First-principles data

Sn4Au6CaSr3 (R-3m); r²SCAN; Sr 4d contribution to N(EF) in states per eV per Sr atom: 0.31; Ca 3d contribution to N(EF) in states per eV per Ca atom: 0.41; Au 5d contribution to N(EF) in states per eV per Au atom: 0.095; Sn 5s contribution to N(EF) in states per eV per Sn atom: 0.025; Sn 5p contribution to N(EF) in states per eV per Sn atom: 0.57
cubic CoSe2; HSE06; calculated band gap: 0.00 eV [expt.: band gap = 0 eV (a metal, no gap)]
film of antifluorite Na2O(110) on cubic GaP(110); r2SCAN+rVV10 with HSE06 band edges; valence band offset Ev(Na2O) − Ev(GaP): -2.65 eV; conduction band offset Ec(Na2O) − Ec(GaP): -1.27 eV
SrPd6Ga4 (P-6m2); r²SCAN; density of states at the Fermi level: 0.38 per eV per atom